* Sc₂HfAs₂ (P4/mbm): r²SCAN log moment slope with log volume 2.28, hydrostatic bulk modulus 105 GPa
* Mg₇SiN₆ (Ibam), n-type conduction: r2SCAN+SOC Seebeck coefficient at 300 K (doping 1e+18 per cm³) -329 μV/K, Seebeck coefficient at 300 K (doping 1e+19 per cm³) -149 μV/K, Seebeck coefficient at 300 K (doping 1e+20 per cm³) -41 μV/K
* P4₂/mnm CoGa₃(111)/P6₃/mmc Cd(0001) interface: r2SCAN+rVV10 work of separation 1.40 J/m², shortest distance across 2.75 Å, contact potential 0.696 eV
* Ca₈Ir₂Sn (C2): r²SCAN computed band gap 0.0 eV
* K₂IrBr₆ (Fm3̄m): r2SCAN+rVV10 net moment 0.1 μB/atom
* zircon-type ScVO₄, zirconium substitutional on scandium: r2SCAN with HSE06 band edges (remark: further charges may be stable) zero phonon line (hole capture at charge 0) 3.58 eV, relaxation energy (hole capture at charge 0) 0.91 eV, mean phonon energy (hole capture at charge 0) 82 meV, lower bound on the Huang Rhys factor (hole capture at charge 0) 11.1, classical barrier to nonradiative capture (hole capture at charge 0) 1.96 eV, emission peak if radiative (hole capture at charge 0) 2.67 eV
* Al₇BN₈ (Cm), nitrogen vacancy, Wyckoff position 2a (0.42, 0, 0.67): HSE zero phonon line (electron capture at charge +2) 3.99 eV, relaxation energy (electron capture at charge +2) 1.10 eV, mean phonon energy (electron capture at charge +2) 67 meV, lower bound on the Huang Rhys factor (electron capture at charge +2) 16.3, classical barrier to nonradiative capture (electron capture at charge +2) 1.91 eV, emission peak if radiative (electron capture at charge +2) 2.90 eV
* La₃BiN (P6₃/mmc): r2SCAN+rVV10 states at the Fermi level 0.64 per eV per atom
* C₅H₄N₂O₂ (P2₁/m), under uniaxial strain of -2% in the [010] direction: HSE06+D3 lattice constant a 5.985 Å, lattice constant b 6.086 Å, lattice constant c 7.433 Å, density 1.642 g/cm³, mean distance to the nearest neighbour 1.153 Å, shortest distance from N to its first shell of neighbours 1.323 Å; vs experiment: C5H4N2O2 (P21/m): a = 6.008, b = 6.352, c = 7.483 Å (single crystal, 293 K, single-crystal X-ray diffraction, on the paper's own axes)
* Pb₄Sn₂TaAsO₁₃ (P2₁), (1 0 1̄) surface plane: r²SCAN surface energy 0.7 J/m2
* Sr₃Ca₂Mg (Cmmm): r²SCAN unscreened plasma energy of free electrons 2.49 eV, least unscreened plasma energy over polarisations 2.27 eV, lowest plasmon 8.41 eV, plasmonic quality −ε1/ε2 at 633 nm 1.5, sunlight absorbed by an opaque piece 29 %, daylight through a 10 nm film 63 %
* Ba₃Rh₇B₂ (R3̄m): the RPA on the bulk modulus (on r2SCAN's orbitals) bulk modulus by the RPA 114 GPa